Task: estimate the HSE result for CrPa(PO4)2 (C2/m).
Answer: calculated minimum direct energy gap 3.15 eV

Q: What does HSE give for sodium calcium hafnium oxide (Na₂CaHfO₄) (P2/m, #10)?
A: The calculated minimum direct energy gap is 5.34 eV, the calculated Eg (with SOC) is 5.34 eV and the calculated smallest same-k valence-to-conduction gap with SOC is 5.34 eV.

Q: What does r²SCAN give for ytterbium zirconium oxide (Yb₄Zr₃O₁₂) (P1, #1)?
A: The calculated minimum direct energy gap is 0.92 eV and the calculated Eg (with SOC) is 0.69 eV.

Q: What does r²SCAN+U+rVV10 give for rubidium cobalt chromium chloride (RbCo₂CrCl₈) (R3̄, #148)?
A: The calculated minimum direct energy gap is 2.04 eV.

Task: estimate the HSE result for Mo(PO4)2 (P-3m1).
Answer: calculated minimum direct energy gap 2.24 eV and calculated Eg (with SOC) 2.21 eV

Q: What does HSE give for TlAuCl4 (C2/c)?
A: The calculated minimum direct energy gap is 2.46 eV, the calculated Eg (with SOC) is 2.50 eV and the calculated smallest same-k valence-to-conduction gap with SOC is 2.50 eV.

Q: What does HSE give for Mg₅SeS₄ (R3̄m, #166)?
A: The calculated minimum direct energy gap is 3.90 eV, the D_calc is 3.02 g/cc and the ΔE vs. competing phases is 12 meV atom⁻¹.

Task: estimate the HSE result for Ge2MoN4 (P63/mmc).
Answer: calculated minimum direct energy gap 2.04 eV

Q: What does r²SCAN+rVV10 give for strontium calcium selenide (SrCa₃Se₄) (Cmmm, #65)?
A: The calculated minimum direct energy gap is 2.47 eV.

Q: What does HSE give for Na2NpSbSe4 (P2/m)?
A: The calculated minimum direct energy gap is 1.51 eV.

Task: estimate the r²SCAN result for Li3US4 (P2/c).
Answer: calculated minimum direct energy gap 1.19 eV and calculated Eg (with SOC) 0.93 eV

Q: What does HSE give for NdSiS3 (P21/c) (remark: 4f levels left out)?
A: The calculated minimum direct energy gap is 3.24 eV and the calculated Eg (with SOC) is 3.01 eV.

Q: What does HSE give for Tl3La2BiS6 (C2/m)?
A: The calculated minimum direct energy gap is 2.45 eV, the calculated Eg (with SOC) is 1.44 eV and the calculated smallest same-k valence-to-conduction gap with SOC is 2.02 eV.

Q: What does HSE give for C₁₁H₁₂ClN (P2₁, #4)?
A: The calculated minimum direct energy gap is 3.82 eV and the calculated Eg (with SOC) is 3.80 eV.

Q: What does r²SCAN+U give for rubidium strontium chromium fluoride (RbSrCrF₆) (Imma, #74)?
A: The calculated minimum direct energy gap is 3.06 eV.

Task: estimate the r²SCAN+U result for magnesium manganese gallium oxide (MgMnGa₂O₆) (R3, #146).
Answer: calculated minimum direct energy gap 2.94 eV

Q: What does vdW-DF-cx give for beta-NaFeO2-type InLiS₂?
A: The calculated minimum direct energy gap is 2.24 eV.
Experiment gives it a band gap of 3.59 eV (298 K).

Task: estimate the HSE result for SiP (R3m).
Answer: calculated minimum direct energy gap 2.68 eV and calculated Eg (with SOC) 0.88 eV
When SiP (Cmc21) is measured, the band gap is 1.71 eV.

Q: What does HSE give for C₆H₁₀O (P2₁2₁2₁, #19)?
A: The calculated minimum direct energy gap is 5.47 eV and the calculated Eg (with SOC) is 5.40 eV.

Task: estimate the HSE result for Y2Pt2S7 (Fd-3m).
Answer: calculated minimum direct energy gap 1.14 eV, calculated Eg (with SOC) 1.06 eV and calculated smallest same-k valence-to-conduction gap with SOC 1.06 eV

Task: estimate the HSE result for Li3AgPu2Se6 (C2/m).
Answer: calculated minimum direct energy gap 0.98 eV

Q: What does HSE give for cesium zinc antimonide (Cs₄ZnSb₂) (R3̄m, #166)?
A: The calculated minimum direct energy gap is 1.77 eV, the calculated Eg (with SOC) is 1.51 eV and the calculated smallest same-k valence-to-conduction gap with SOC is 1.60 eV.

Q: What does HSE give for rubidium sodium manganese bromide (Rb₃Na₃MnBr₈) (R3̄m, #166)?
A: The calculated minimum direct energy gap is 4.57 eV.

Task: estimate the HSE result for MgZrN2 (I41/amd).
Answer: calculated minimum direct energy gap 1.60 eV